DFT results

[r²SCAN with HSE06 band edges] SrMg2S3 in P-3m1, point defect v(S), Wyck. 1b, frac. coords. 0 0 0.5 (remark: further charges may be stable): unpaired-spin count for q = +2 = 0.00, unpaired-spin count for q = +1 = 1, unpaired-spin count for q = 0 = 0.00
[HSE06 hybrid DFT] FeAsTe in P21/c: calculated E_g = 1.65 eV
[HSE06 hybrid DFT] Zn5Te4S in I-4: calculated lowest direct bandgap = 2.31 eV
[r2SCAN meta-GGA] NbMnB4 in Pbam: Nb 4d orbital occupancy per atom = 4.0, centroid of the occupied Nb 4d PDOS (E_F = 0) = -4.24 eV, Mn 3d orbital occupancy per atom = 5.8, centroid of the occupied Mn 3d PDOS (E_F = 0) = -2.93 eV, B 2p orbital occupancy per atom = 2.6, centroid of the occupied B 2p PDOS (E_F = 0) = -6.02 eV
[r2SCAN meta-GGA] SrPtCu in Imma: perceptual lightness L* = 79, CIELAB a* = 2, b* = 4, C* (CIELAB color) = 4
[r²SCAN+rVV10 shifted to the HSE06 gap] KAmSiSe4 in P21: calculated absorption onset energy minus bandgap = 0.11 eV, direct absorption onset at α = 10 μm⁻¹ = 1.84 eV, 589 nm absorption coefficient due to k-conserving transitions = 13 per μm, ideal solar cell efficiency for a 0.5 μm thick absorber with direct absorption only = 27.9 %
[r²SCAN+U+rVV10] RbTl2CrCl6 in P21/c: VB effective density of states at 300 K = 3.4e+20 cm⁻³, spacing between the uppermost valence band and the next one of like spin = 0.00 eV, separation of the valence-band edges of the two spin channels = 0.15 eV
[HSE06 hybrid DFT] Ca2InCl5 in Cmcm: calculated lowest direct bandgap = 4.83 eV, calculated E_g (with SOC) = 4.36 eV
[r2SCAN meta-GGA] MgMnCr2Se6 in R3: magnetic moment per atom = 0.90 μ_B/atom
[r2SCAN meta-GGA] GaAl3P4 in P-43m: powder d_eff = 18.8 pm/V, largest second-harmonic generation d coefficient for all-parallel polarisations = 25.7 pm/V, refractive index = 2.799, Miller's rule coefficient Δ = 0.059 pm/V
[r²SCAN+rVV10 with HSE06 band edges] monoclinic As2Se3 in P2_1/c, point defect Ru(i): unpaired-spin count for q = +2 = 0.00, unpaired-spin count for q = +1 = 1, unpaired-spin count for q = 0 = 0.00, unpaired-spin count for q = -1 = 1, unpaired-spin count for q = -2 = 0.00
[r2SCAN meta-GGA] Cd4O3Te in P-43m: magnetic moment per atom = 0.00 μ_B/atom
[r2SCAN meta-GGA] AcH2F in P6_3/mmc: conduction-band effective mass = 1.50 mₑ
[r2SCAN meta-GGA] Lu2Mo2C3 in C2/m: elastic shear modulus = 94.9 GPa, tensile modulus = 241 GPa, lateral contraction ratio ν = 0.27, theoretical density = 9.78 g/cm^3, bulk modulus B = 172 GPa, universal anisotropy factor A_U = 0.21
[r2SCAN meta-GGA] Mg2Ni in I4/mmm: formation energy from the elements = -0.08 eV atom⁻¹ [experiment: Mg2Ni (P6222): formation enthalpy -39.57 kJ/mol (calorimetry)]
[r2SCAN meta-GGA] CdSnGeSbP in P1, (11-1) facet: surface energy γ = 0.45 J m-2
[HSE06 + SOC] InGaSnO5 in P2/m, electrons: maximum S²σ/τ at 300 K = 2.1 ×10¹⁰ W/(m K² s), maximum S²σ/τ at 600 K = 5.9 ×10¹⁰ W/(m K² s), maximum S²σ/τ at 900 K = 11 ×10¹⁰ W/(m K² s)
[r2SCAN meta-GGA] Rb4U3O8(AsO4)2 in P2_1/m: C44 = 32.1 GPa, C55 = 16.0 GPa, C66 = 14.5 GPa, C15 = 1.7 GPa, C25 = 1.7 GPa, C35 = -1.6 GPa
[r²SCAN+rVV10] KBeCrTe3 in Cmcm: Te 5p orbital occupancy per atom = 4.5, centroid of the occupied Te 5p PDOS (E_F = 0) = -2.57 eV
[HSE06 hybrid DFT] Cu2CrSe4 in I-42m: high-frequency relative permittivity = 8.92, refractive index = 2.99, optical birefringence = 0.306, reflectance in the transparent region below the gap = 0.248, electronic part of the polarisability (α_el) = 26.4 Å³ per formula unit
[r²SCAN + SOC] ZrTi2N4 in Cmcm, hole carriers (remark: The undoped crystal's own electrons and holes change the coefficient by 10 μV/K or more up to 10²¹ per cm³ at 300 K, up to 10²¹ at 600 K and up to 10²¹ at 900 K, and the second set's often at heavier doping and lower temperature too. Those values hang on the overlap, and on giving electrons and holes the same relaxation time. r2SCAN can close a real gap. HSE06 gives these bands no gap): maximum S²σ/τ at 300 K = 0.64 ×10¹⁰ W/(m K² s), maximum S²σ/τ at 600 K = 3.7 ×10¹⁰ W/(m K² s), maximum S²σ/τ at 900 K = 7.7 ×10¹⁰ W/(m K² s)
[r2SCAN meta-GGA] Ba2PN3 in P-1, absolute temperature 300 K: cubic anharmonicity of the forces at classical thermal amplitudes as a percentage of the harmonic term = 15, Γ_4ph as a percentage of Γ_total for heat-carrying phonons = 13, Wigner coherence term as a percentage of total κ_L = 11
[r2SCAN meta-GGA] La2Zn2SbAsO2 in P4mm, at 600 K: 50% quantile of the κ_L-weighted phonon frequency distribution = 51 1/cm, 90% quantile of the κ_L-weighted phonon frequency distribution = 327 1/cm
[r2SCAN meta-GGA] TmCoGa5 in P4/mmm, neutral Ga vacancy, site 1c at 0.5 0.5 0, Ga-rich: defect formation energy without geometry optimisation = 1.20 eV, change in total magnetic moment excluding 4f moments = 0.0 μB